Calculated properties

PET-MAD-S 1.6 (machine-learned potential) run on ordered Zr1.5Ti0.5CGe (P3m1) finished: volume = 16 Å³ per atom
B3LYP run on Zn2SnGeN4 (I-4) finished: volume = 13 Å³ per atom
HSE06 run on TaRuNiCu (Pmmm), -1.6% biaxial strain in the (001) plane finished: volume = 13 Å³ per atom
r2SCAN run on GaOF (Pmn21) finished: volume = 11 Å³ per atom
HSE06 run on Zr4RhGa (I422) finished: volume = 20 Å³ per atom
r2SCAN run on Ti3Ru4Ge (Pmmm) finished: volume = 14 Å³ per atom
r2SCAN run on ZrNi2Si2 (I4/mmm) finished: volume = 14 Å³ per atom [lab value: volume 13.61 Å³/atom (diffraction)]
r²SCAN+rVV10 run on CaSbTe2F (P4/nmm) finished: volume = 27 Å³ per atom
r2SCAN run on CuAlSSe (I212121) finished: volume = 20 Å³ per atom
PET-OMAD-S (machine-learned potential) run on PbF2 (Fm-3m) finished: volume = 17 Å³ per atom [lab value: volume 17.46 Å³/atom (diffraction)]
PET-OMat-S (machine-learned potential) run on ordered Ba0.5Ca0.5O (P4/mmm) finished: volume = 19 Å³ per atom
r²SCAN+rVV10 run on CsRb2Hg2Br7 (I4/mmm) finished: volume = 36 Å³ per atom
rVV10 run on hcp Tm finished: volume = 30 Å³ per atom [lab value: volume 30.10 Å³/atom (diffraction)]
r2SCAN run on BaPt2Al2 (I4/mmm) finished: volume = 22 Å³ per atom
r2SCAN run on Hf4Ta3CuC8 (R-3m), no spin finished: volume = 12 Å³ per atom
r²SCAN+SOC run on YHfAl (P4/nmm) finished: volume = 25 Å³ per atom
r2SCAN run on Ag4In3 (I4/mmm) finished: volume = 20 Å³ per atom
PET-MAD-S 1.6 (machine-learned potential) run on Y3Sc2Ga2N7 (R-3m) finished: volume = 12 Å³ per atom
r2SCAN run on Ti2Pd2Cu2InGa (P-4m2) finished: volume = 15 Å³ per atom
r²SCAN-L run on Cr4SnS8 (F-43m), spins parallel finished: volume = 20 Å³ per atom
r²SCAN+U run on YAcCr2O8 (F222) finished: volume = 15 Å³ per atom
r2SCAN run on TaFeIrAl (F-43m) finished: volume = 14 Å³ per atom
MACE-MPA-0 (machine-learned potential) run on Ba3TaN3 (Cmcm) finished: volume = 24 Å³ per atom
r2SCAN run on Ti4Mn3Co (Pmmm) finished: volume = 14 Å³ per atom
WC run on NiIn5 (Pmma) finished: volume = 22 Å³ per atom
r2SCAN run on Ba2CaAu2 (P4/mbm) finished: volume = 34 Å³ per atom
r2SCAN run on BaCa2LaNi (P4/mmm) finished: volume = 37 Å³ per atom
rev-vdW-DF2 run on In3TeIS (P3m1) finished: volume = 31 Å³ per atom
r2SCAN run on Ho2Be2GeO7 (P-421m) finished: volume = 11 Å³ per atom
SOGGA run on ScIn2N3 (P-3m1), -1% biaxial strain in the (0001) plane finished: volume = 12 Å³ per atom
r²SCAN+rVV10 run on TlCuSnCl6 (P-31c) finished: volume = 28 Å³ per atom
AM05 run on KBr2 (C2/m) finished: volume = 43 Å³ per atom